DFT results

formula, symmetry, case, method, result, expt.
Li₉SrPd₃ intermetallic, C2/m, -, r2SCAN+rVV10, bulk modulus B0 33 GPa, -
Al17O21N3, P1, -, HSE, theoretical direct gap Eg^dir 5.89 eV, -
LaPtBi₂ intermetallic, P4/nmm, -, r2SCAN+rVV10, hyperbolic bandwidth 0.00 eV; mean imaginary part of the interband dielectric function from 800 to 2500 nm 38, -
Hf2Ni3PdAl2, P3m1, -, r²SCAN, elastic constant C11 265 GPa; elastic constant C12 127 GPa; elastic constant C13 116 GPa; elastic constant C33 260 GPa; elastic constant C44 62.9 GPa; elastic constant C14 7.4 GPa, -
LaPd₃Bi₃ intermetallic, P6₃/m, -, r2SCAN+rVV10, mean Bader charge on lanthanum atoms 1.60 e; mean Bader charge on palladium atoms -0.69 e; mean Bader charge on bismuth atoms 0.16 e, -
8H-SiC, P63mc, "(10-10) surface, ending in half a plane of Si2C2 over Si3C3, from the bulk band edges", HSE, conduction band minimum below the vacuum level 3.76 eV, "SiC (4H, P63mc): surface electron affinity 3.55 eV"
barium cerium cadmium selenide (Ba₂CeCdSe₅), Cmc2₁, -, r2SCAN+rVV10, ΔE_hull 7 meV/atom; atomization energy per atom 4.50 eV/atom; mass per unit volume 5.69 g/cc, -
LaCu2Al10, Fmmm, -, r²SCAN, theoretical energy gap 0.00 eV, -
Pb₄AlSb₃O₁₃, R3m, -, r2SCAN + SOC, r²SCAN bandgap including SOC 1.47 eV, -
InAl₂As₂Sb, Imm2, -, HSE, theoretical energy gap 1.17 eV, -
Li₂PaPt₂ intermetallic, R3̄m, -, r²SCAN, 400–700 nm absorption cross section per volume of a sphere in water in the small-particle limit 15 μm²/μm³; 700–1350 nm absorption cross section per volume of a sphere in water in the small-particle limit 5.8 μm²/μm³, -
yttrium aluminum indium oxide (Y₃AlIn₂O₉), Cc, -, GGA-PBEsol, bulk modulus B0 161 GPa, -
MgCdTe2, P3m1, -, r2SCAN+rVV10, dE_g/dP -48.1 meV/GPa; theoretical ∂Eg/∂(ln V) 1.77 eV; theoretical slope of the minimum direct gap vs. ln(V/V0) -2.12 eV; bulk modulus 36.8 GPa, -
Hf4PS5, C2/m, -, r²SCAN, mean atomic volume 20.4 Å^3/atom, -
C₆H₁₀Br₂HgN₂S₄, P1̄, -, r2SCAN+rVV10, mean atomic volume 13.7 Å^3/atom, "volume 14.02 Å³/atom (293 K, diffraction)"
C₆N₆O₃, P2₁/c, at p = 6 GPa, r2SCAN+D3(BJ), a-axis lattice constant 12.66 Å; length of lattice vector b 8.178 Å; unit cell dimension c 5.982 Å; mass per unit volume 2.194 g/cc; mean nearest-neighbour distance 1.269 Å; minimum first-shell distance around N 1.150 Å, "C6N6O3 (P21/c): a = 13.639, b = 8.899, c = 6.925 Å (single crystal, 293 K, single-crystal diffraction, on the paper's own axes)"